Entropy at 300 K, by material and method

### Bi2O2Se (I4/mmm)
| source | value | notes |
|---|---|---|
| DFT (PBEsol) | 170.2 J/(K mol Bi2O2Se) | calculated |
| measured | 179.9 J/(mol K) | standard entropy, 298 K, temperature dependence of measured decomposition pressure |
| measured | 180 J/(mol K) | standard entropy, at 298 K, from decomposition pressures |

### AlB2 (P6/mmm)
| source | value | notes |
|---|---|---|
| r2SCAN meta-GGA | 35.22 J/(K mol AlB2) | calculated |
| DFT-LDA | 34.92 J/(K mol AlB2) | calculated |
| DFT (PBEsol) | 35.94 J/(K mol AlB2) | calculated |
| measured | 34.73 J/(mol K) | standard entropy, 298.15 K |

### BeSO4 (I-4)
| source | value | notes |
|---|---|---|
| PET-OMAD-S (machine-learned potential) | 79.26 J/(K mol BeSO4) | calculated |
| DFT (PBEsol) | 79.68 J/(K mol BeSO4) | calculated |
| measured | 77.9 J/(mol K) | standard entropy, 298.15 K |
| measured | 77.91 J/(mol K) | standard entropy, 298 K |

### NaCl-type SrS
| source | value | notes |
|---|---|---|
| DFT (PBEsol) | 67.78 J/(K mol SrS) | calculated |
| DFT-LDA | 66.2 J/(K mol SrS) | calculated |
| r2SCAN meta-GGA | 67.4 J/(K mol SrS) | calculated |
| measured | 16.3 cal/(mol K) | standard entropy, 298.15 K, low-temperature calorimetry |
| measured | 17 cal/(mol K) | standard entropy |
| measured | 68.4 J/(mol K) | standard entropy |

### NaHF2 (R-3m)
| source | value | notes |
|---|---|---|
| DFT (PBEsol) | 87.64 J/(K mol NaHF2) | calculated |
| PET-OMAD-S (machine-learned potential) | 89.28 J/(K mol NaHF2) | calculated |
| measured | 90.9 J/(mol K) | standard entropy, 298 K |
| measured | 90.92 J/(mol K) | standard entropy, 298 K |

### Bi-I
| source | value | notes |
|---|---|---|
| DFT (PBEsol) | 55.72 J/(K mol Bi) | calculated |
| PET-OMAD-S (machine-learned potential) | 54.98 J/(K mol Bi) | calculated |
| measured | 13.56 cal/(mol K) | standard entropy, rhombohedral |
| measured | 13.6 cal/(mol K) | standard entropy, metallic, 298 K |
| measured | 56.7 J/(mol K) | standard entropy, 298 K |

### CaF2-type CoSi2
| source | value | notes |
|---|---|---|
| DFT (PBEsol) | 60.75 J/(K mol CoSi2) | calculated |
| PET-OMAD-S (machine-learned potential) | 59.34 J/(K mol CoSi2) | calculated |
| r2SCAN meta-GGA | 59.43 J/(K mol CoSi2) | calculated |
| measured | 15.3 cal/(mol K) | standard entropy, CaF2 type, 298 K |

### AgTlSe (Pnma)
| source | value | notes |
|---|---|---|
| DFT (PBEsol) | 161.4 J/(K mol AgTlSe) | calculated |
| measured | 173.9 J/(mol K) | standard entropy, 298 K, EMF |